Computed values

orthorhombic Zr2Zn3Al (Pmm2, No. 25); r²SCAN; ε″ (interband, 0.5 eV) 34; ε″ (interband, 0.75 eV) 28; ε″ (interband, 1 eV) 24; ε″ (interband, 1.25 eV) 23; ε″ (interband, 1.5 eV) 20; ε″ (interband, 2 eV) 17
HfZrO4 (Pc, No. 7), La_Hf-Sr_Hf, an ordered alloy; HSE06; E_bind for Fermi energy at mid-gap (positive if bound) -0.43 eV; E_bind for Fermi energy at the conduction band edge (positive if bound) -0.43 eV; E_bind for neutral defects (positive if bound) 0.21 eV
monoclinic TiO (Pm, No. 6); r²SCAN+U; ρλ product along the least favorable axis 215 ×10⁻¹⁶ Ω m²
hexagonal Sr3GaN3 (P6_3/m, No. 176), Ga_Sr defect; HSE06 (remark: further charges may be stable); donor level (+1/0) above E_v 1.41 eV; donor level (+1/0) below E_c 0.02 eV
tetragonal Ca6CBi2 (P4/mmm, No. 123), (0 0 1) surface plane; r²SCAN; specific surface energy 0.75 J/m²
lanarkite (Pb2O(SO4)), (1 1 0) surface plane, outermost layer Pb, subsurface O, from the bulk band edges; r²SCAN; surface electron affinity χ 2.10 eV
tetragonal Y2CoGa8 (P4/mmm, No. 123); r²SCAN; avg. on-site spring constant k of Y 160 N/m; avg. on-site spring constant k of Co 153 N/m; avg. on-site spring constant k of Ga 86 N/m
rhombohedral LiBiTi2O6 (R3, No. 146); HSE06; theoretical VBM–CBM gap 4.01 eV
tetragonal Mg3ZrNi4 (P4/mmm, No. 123); r²SCAN; 4d-projected electron count per Zr site in the occupied bands 3.3; centroid of the occupied Zr 4d PDOS (E_F = 0) -2.82 eV; 3d-projected electron count per Ni site in the occupied bands 9.0; centroid of the occupied Ni 3d PDOS (E_F = 0) -1.90 eV
orthorhombic NiTi2O5 (Cmcm, No. 63); r²SCAN+U (remark: without LO-TO splitting); top zone-centre optical mode 790 cm⁻¹
hexagonal TiPdP (P-62m, No. 189); r²SCAN; Ti-site V_zz -2.53 ×10²¹ V/m²; asymmetry parameter η of the Ti EFG tensor 0.46; size of the Ti NMR quadrupolar coupling C_Q 15.1 MHz; position of the highest-frequency peak in the titanium NQR spectrum 3.17 MHz
Cu2SnS3 (Imm2), +1% biaxial strain in the (001) plane; HISS (remark: doubtful); theoretical minimum direct band gap 1.125 eV
tetragonal Cd4SSe2Te (I-42m, No. 121); HSE06; orientationally averaged effective hole mass (harmonic average) 0.300 mₑ
rhombohedral GaS (R-3m, No. 166), -1.5% uniaxial strain along [0001], other dimensions held; GW (G0W0 from HSE06); theoretical VBM–CBM gap 2.64 eV [experiment: GaS (3-layer polytype, R-3m): band gap = 2.55 eV (film, room-temperature photoluminescence)]
triclinic C7H12N12O4S (P-1, No. 2); r²SCAN+rVV10; hole effective mass at 31° from [1−11] 6.0 mₑ; hole effective mass at 9° from [1−1−1] 10 mₑ; hole effective mass at 26° from [11−1] 32 mₑ
orthorhombic MgScPt (Cmcm, No. 63); HISS; theoretical VBM–CBM gap 0.00 eV